Experimental results

[experimental] LiCrO2 (CsCl2I type, R-3m, hexagonal axes, Z = 3): cell volume V = 105.5 Å³
[experimental] Ca3AuN (Pm-3m, 5 atoms per cell, diffraction): cell volume V = 112.1 Å³
[experimental] PuNi2 (MgCu2 type, Fd-3m, Z = 8): cell volume V = 364 Å³
[experimental] Zr6RuTe2 (P-62m, 9 atoms per cell, polycrystal, 295 K, synchrotron powder XRD): cell volume V = 191.8 Å³
[experimental] RbCl (NaCl type, Fm-3m, Z = 4): cell volume V = 286.3 Å³
[experimental] YCo5 (P6/mmm, Z = 1): cell volume V = 83.61 Å³
[experimental] Zr2Pd (MoSi2 type, I4/mmm, 6 atoms per cell): cell volume V = 119.1 Å³
[experimental] C (Fd-3m, 8 atoms per cell, 323 K, diffraction): cell volume V = 45.38 Å³